compound	space group	observed	functional	remark	result
Sn$_{4}$Ni$_{2}$Mg	#166	-	DFT-r2SCAN	-	d$_{NN}$(Ni–Sn) 2.61 Å; d$_{NN}$(Mg–Ni) 2.75 Å
Mo$_{3}$VS$_{7}$Se	#156	-	HSE06+D3(BJ)	-	atomic volume 16.8 A^3/atom
Ga$_{2}$TaHf$_{2}$	#127	-	DFT-r2SCAN	metallic, and in good metals electrons carry most of the heat	K/μ 1.52; longitudinal sound velocity v$_{L}$ 4.73 km/s; shear-wave speed c$_{s}$ 2.80 km/s; mean sound velocity v$_{m}$ 3.10 km/s; characteristic Debye temperature Θ 351 K; κ$_{ph}$,min 0.83 W m⁻¹ K⁻¹
Cu$_{9}$Ni$_{2}$Y$_{3}$	#71	-	DFT-r2SCAN	-	width of the hyperbolic frequency range 0.00 eV; mean ε2 over 800–2500 nm (interband only, no Drude term) 44
Ti$_{8}$CN$_{2}$	#12	-	DFT-r2SCAN	-	ρλ product along the least favorable axis 41.2 ×10⁻¹⁶ Ω m²
Cu2NiS4	Imma	-	DFT-r2SCAN	-	L* (CIELAB colour) 77; redness (a*) -1; yellowness (b*) 4; CIELAB chroma C* 4
PtRhCuAl3	Pmm2	-	PET-OMAD-S (machine-learned potential)	-	bulk elastic modulus 136 GPa
Ga$_{2}$Mg$_{2}$S$_{3}$Te$_{2}$	#164	-	HSE06+D3	-	computed band gap E$_{g}$ 2.11 eV
Mg2CrIr5B2	P4/mbm	-	DFT-r2SCAN	-	C11 359 GPa; C12 175 GPa; C13 140 GPa; C33 468 GPa; C44 123 GPa; C66 106 GPa
Rh$_{4}$Cr$_{3}$Mo	#139	-	r²SCAN with spin–orbit coupling	-	rhodium orbital moment m$_{orb}$ for S ∥ c 0.005 μ_B; μ$_{orb}$ of Mo (spins ∥ a) -0.021 μ_B; μ$_{orb}$ of Rh (spins ∥ a) 0.004 μ_B
SnMnRb$_{2}$S$_{4}$	#82	-	r²SCAN+rVV10	-	d$_{NN}$(Mn–S) 2.40 Å; d$_{NN}$(Sn–S) 2.41 Å; d$_{NN}$(Rb–S) 3.23 Å
AlGa$_{4}$Fe	#140	-	DFT-r2SCAN	metallic, and in good metals electrons carry most of the heat	K/μ 1.73; longitudinal sound velocity v$_{L}$ 4.92 km/s; shear-wave speed c$_{s}$ 2.81 km/s; mean sound velocity v$_{m}$ 3.12 km/s; characteristic Debye temperature Θ 371 K; κ$_{ph}$,min 0.93 W m⁻¹ K⁻¹
Cu$_{3}$YP$_{2}$	#164	-	DFT (LDA)	-	atomic volume 14.1 A^3/atom
KLaFeC$_{6}$N$_{6}$	#163	-	DFT-r2SCAN	-	hole Fröhlich coupling constant 9.21; average longitudinal optical (LO) phonon energy 35 meV
La3PdAl3Si2	P-62m	-	PET-OMat-S (machine-learned potential)	-	single-crystal elastic constant C44 65.39 GPa; Poisson's ratio (Hill) 0.263; v$_{L}$ (polycrystal) 4.863 km/s; transverse acoustic velocity v$_{T}$ in polycrystalline form 2.759 km/s; Debye temperature from elastic wave velocities 324.9 K
hexagonal VSi$_{2}$	-	volume 12.82 Å³/atom (diffraction)	DFT-r2SCAN	-	atomic volume 12.5 A^3/atom